DFT results

Crystal & Space group & experiment & Method & Result \\
\hline
K2PtCl6-type ZrRb2Cl6 & - & - & HSE06 & computed lowest direct bandgap 4.84 eV; computed Eg^SOC 4.79 eV \\
triclinic C14H17N5 & P-1, #2 & - & r2SCAN+rVV10 & computed lowest direct bandgap 2.93 eV \\
Ag3AsO4 & P-3m1 & Ag3AsO4 (P-43n): band gap 1.6 eV (powder), band gap 1.55 eV (powder, diffuse reflectance) & HSE06 & computed lowest direct bandgap 1.75 eV; computed Eg^SOC 1.25 eV \\
triclinic Sn2Hg3Ag4Se9 & P1, #1 & - & HSE06 & computed lowest direct bandgap 1.00 eV \\
triclinic C8H6BrCl3O & P-1, #2 & - & HSE06 & computed lowest direct bandgap 4.72 eV; computed Eg^SOC 4.70 eV \\
triclinic CoNaCl4 & P-1, #2 & - & HSE06 & computed lowest direct bandgap 2.35 eV \\
triclinic C8H14CaCl2N6O4 & P-1, #2 & - & r2SCAN+rVV10 & computed lowest direct bandgap 4.02 eV \\
triclinic C14H7N4O12Rb & P-1, #2 & - & HSE06 & computed lowest direct bandgap 3.61 eV; computed Eg^SOC 3.59 eV \\
tetragonal Os2K4OCl10 & I4/mmm, #139 & - & HSE06 & computed lowest direct bandgap 1.72 eV; computed Eg^SOC 1.19 eV; computed lowest direct energy gap with spin–orbit effects 1.21 eV \\
avogadrite (KBF4) & Pnma & - & HSE06 & computed lowest direct bandgap 10.67 eV; computed Eg^SOC 10.62 eV \\
monoclinic CuTl2AsO4 & P2_1, #4 & - & HSE06 & computed lowest direct bandgap 3.26 eV; computed Eg^SOC 2.74 eV; computed lowest direct energy gap with spin–orbit effects 3.14 eV \\
orthorhombic ReGd3O7 & Cmcm, #63 & - & HSE06 & computed lowest direct bandgap 1.66 eV \\
cubic SrZrO3 & Pm-3m & - & GW (G₀W₀@r2SCAN) & computed lowest direct bandgap 5.91 eV; quasiparticle weight at the valence band maximum 0.77; Z_CBM 0.83; computed Eg^SOC 5.46 eV; computed lowest direct energy gap with spin–orbit effects 5.84 eV \\
LiMgIn2Br5 & Cmc21 & - & r2SCAN+rVV10 & computed lowest direct bandgap 2.30 eV \\
triclinic C8H9FN6O & P-1, #2 & - & HSE06 & computed lowest direct bandgap 4.16 eV; computed Eg^SOC 4.01 eV \\
tetragonal ZnSrCl4 & I4_1/a, #88 & - & HSE06 & computed lowest direct bandgap 6.06 eV; computed Eg^SOC 6.03 eV \\